Calculated properties

When V3O2F5 in Immm is calculated with r2SCAN+U, the Néel temperature is 59 K, the mean-field transition temperature TMF is 106 K, the Curie–Weiss temperature is 100 K, the spin-wave bandwidth is 44 meV, the maximum magnon velocity is 1.3 km/s and the slowest magnon speed is 0.61 km/s.
When O9Pb2V3 in Cc is calculated with r2SCAN+U, the Néel temperature is 3.0 K, the mean-field transition temperature TMF is 7.3 K, the Curie–Weiss temperature is -1.3 K, the spin-wave bandwidth is 5.3 meV and the maximum magnon velocity is 2.1 km/s.
When Ta3VRu4 in Pmmm is calculated with DFT (r2SCAN) (remark: With all its spins parallel, the crystal lies 11 meV per spin above this order in r2SCAN, which is far less than in the model. So its spins don't follow the model, and none of these values can be relied on), the Néel temperature is 395 K, the mean-field transition temperature TMF is 581 K, the Curie–Weiss temperature is 389 K, the spin-wave bandwidth is 180 meV, the maximum magnon velocity is 26 km/s and the slowest magnon speed is 9.2 km/s.
We ran DFT (r2SCAN) on BaO6Rh2 in P-31m (remark: With all its spins parallel, the crystal lies 42 meV per spin above this order in r2SCAN, which is far less than in the model. So its spins don't follow the model, and none of these values can be relied on) and found that its Néel temperature is 214 K, its mean-field transition temperature TMF is 437 K, its Curie–Weiss temperature is -451 K, its spin-wave bandwidth is 346 meV, its maximum magnon velocity is 130 km/s and its slowest magnon speed is 2.6 km/s.
When AgCrS4Zr in Cm is calculated with DFT (r2SCAN), the Néel temperature is 46 K, the mean-field transition temperature TMF is 101 K, the Curie–Weiss temperature is 56 K, the spin-wave bandwidth is 34 meV, the maximum magnon velocity is 3.9 km/s and the slowest magnon speed is 1.0 km/s.
When F7O5V4 in P1 is calculated with r2SCAN+U, the Néel temperature is 89 K, the mean-field transition temperature TMF is 241 K, the Curie–Weiss temperature is 151 K, the spin-wave bandwidth is 229 meV, the maximum magnon velocity is 4.5 km/s and the slowest magnon speed is 2.0 km/s.
We ran r2SCAN+U on clinopyroxene Ge2NaO6V and found that its Néel temperature is 13 K, its mean-field transition temperature TMF is 22 K, its Curie–Weiss temperature is -16 K, its spin-wave bandwidth is 6.5 meV and its maximum magnon velocity is 2.0 km/s. Experiment gives Ge2NaO6V (C2/c) a Néel temperature of 18 K (from the magnetic susceptibility, on a powder) and a Curie-Weiss temperature of -39 K (give or take 5, from the magnetic susceptibility, on a powder).
We ran DFT (r2SCAN) on CrNbSi in Pnma (remark: The state that began with all its spins parallel has moments of quite other sizes, and lies 168 meV per spin above this order in r2SCAN, which is far less than in the model. So its spins don't follow the model, and none of these values can be relied on) and found that its Néel temperature is 1360 K, its mean-field transition temperature TMF is 1980 K, its Curie–Weiss temperature is -886 K, its spin-wave bandwidth is 517 meV and its maximum magnon velocity is 130 km/s.
We ran r2SCAN+U+rVV10 on CoICl in Pna21 and found that its Néel temperature is 65 K, its mean-field transition temperature TMF is 102 K, its Curie–Weiss temperature is -108 K, its spin-wave bandwidth is 18 meV and its maximum magnon velocity is 6.8 km/s.
We ran DFT (r2SCAN) on BeGa4MnSe8 in P-4 and found that its Néel temperature is 19 K, its mean-field transition temperature TMF is 32 K, its Curie–Weiss temperature is -44 K, its spin-wave bandwidth is 3.9 meV, its maximum magnon velocity is 3.2 km/s and its slowest magnon speed is 1.3 km/s.
We ran DFT (r2SCAN) on O6RuSbSr2 in P2_1/c and found that its Néel temperature is 12 K, its mean-field transition temperature TMF is 16 K, its Curie–Weiss temperature is -15 K, its spin-wave bandwidth is 11 meV, its maximum magnon velocity is 6.0 km/s and its slowest magnon speed is 3.1 km/s.
When Co4(C2O4)(PO4)2·2H2O in P2_1/c is calculated with r2SCAN+U+rVV10, the Néel temperature is 13 K, the mean-field transition temperature TMF is 27 K and the Curie–Weiss temperature is -32 K.